Calculated properties

With r²SCAN, we obtain for high-pressure orthorhombic iron tetraphosphide a ρ_calc of 4.24 g/cm3, an energy relative to competing phases of 27 meV per atom and a cohesion energy of 3.97 eV per atom. In the lab, it shows a density of 4.22 g/cm³ (orthorhombic high-pressure (p), 298 K, X-ray density).
Calculations on interstitial O in NdCuO2 in R-3m with r²SCAN (remark: 4f moments left out) yield an interstitial oxygen binding energy of 0.96 eV, a volume occupied by a single inserted O atom of -3.3 Å^3 and a M_tot(host cell + one O atom) − M_tot(host cell) of 0.00 μB.
Calculations on ordered Mg0.5Zn0.5O in P-4m2, tetragonal (pressurized to 12 GPa) with GW (G₀W₀@PBE) yield a computed minimum direct energy gap of 4.091 eV. When Mg0.5Zn0.5O (alloy, P63mc) is measured, the band gap is 4.5 eV (film).
With LDA, we obtain for Ag2Se (disilver selenide) in Cmcm, orthorhombic (initial space group Cmcm) a Voigt–Reuss–Hill shear modulus of 11.60 GPa, an aggregate Young's modulus Y (VRH) of 31.44 GPa, an isotropic Poisson ratio (VRH) of 0.355, a longitudinal sound speed in the polycrystalline material of 2.562 km s⁻¹, a vt (polycrystal) of 1.216 km s⁻¹ and a Debye temperature from elastic constants of 148.1 K. Experimentally, Ag2Se (P212121) has a Debye temperature of 141 K (298 K).
With HSE06, we obtain for LiAgAl2Se4 in I-4, tetragonal a computed minimum vertical gap between the valence and conduction bands of 3.18 eV.
With PBE, we obtain for B2 YMg a ρ_calc of 3.42 g/cm3, an energy relative to competing phases of -24 meV per atom, a cohesion energy of 2.95 eV per atom and a N(EF) of 1.42 per eV per atom.
With r2SCAN+rVV10, we obtain for SrCdSbP in P4/nmm, tetragonal a ρ_calc of 5.63 g/cm3, an energy relative to competing phases of 76 meV per atom, a cohesion energy of 3.10 eV per atom and a N(EF) of 0.11 per eV per atom.
Calculations on KInTe2 in I-4m2, tetragonal with r2SCAN+rVV10 yield an electron density-of-states effective mass of 0.17 m_0, an electron effective mass in the lightest direction of 0.14 m_0, a largest principal value of the conduction-band effective mass tensor of 0.20 m_0, a vertical energy gap from the conduction band edge to the next band up of 1.48 eV, a DOS effective mass md* for holes of 3.71 m_0 and a hole effective mass in the lightest direction of 0.56 m_0.
Calculations on cuprite red copper oxide (+1.5% uniaxial deformation along [001]) with HSE03 yield a computed E_gap of 1.80 eV. As measured, unstrained Cu2O (Pn-3m) has a band gap of 2.2 eV (0 K).
Calculations on Li3As (trilithium arsenide) in P63/mmc, hexagonal (+3% uniaxial deformation along [0001]) with PBEsol yield a softest optical mode frequency at q = 0 (negative if unstable) of 81.01 cm⁻¹, a direction-averaged lattice contribution to the thermal conductivity at 300 K of 2.915 W/mK, a lattice contribution to the thermal conductivity normal to the c axis at 300 K of 3.017 W/mK, a c-axis lattice thermal conductivity at 300 K of 2.710 W/mK and a κl,avg (300 K, no isotope scattering) of 2.923 W/mK.
Calculations on alpha-plumbic oxide with r²SCAN yield a ρ_calc of 9.66 g/cm3, an energy relative to competing phases of -44 meV per atom, a cohesion energy of 3.80 eV per atom and a N(EF) of 0.02 per eV per atom. Measurements on it find a density of 9.8 g/cm³ (α (columbite), X-ray). Measurements on PbO2 (P42/mnm) find a cohesive energy of 970.7 kJ/mol (298.15 K, atomisation enthalpy at 298 K).
Calculations on NH4I phase III with the Bethe-Salpeter equation for an X-ray absorption spectrum (on r2SCAN's bands) yield a BSE absorption cross-section at the first N K-edge peak of 11.4 Mb.
With PET-OMAD-S (machine-learned potential), we obtain for hexagonal diamond elemental silicon (+0.8% uniaxial deformation along [11-20]) a volume of 20.1 A^3/atom. Measurements on unstrained Si (Fd-3m) find a volume of 20.02 Å³/atom (diffraction).
Calculations on Rb2K2O(O2) in Cmmm with r²SCAN yield a ρ_calc of 2.68 g/cm3, an energy relative to competing phases of 59 meV per atom and a cohesion energy of 2.76 eV per atom.
With r2SCAN+rVV10, we obtain for Sr2OI3 in I4/m, tetragonal a magnetization M of 0.00 Bohr magnetons per atom.
Calculations on W2HgAs in P4/nmm, tetragonal with r2SCAN+rVV10 yield a computed E_gap of 0.00 eV.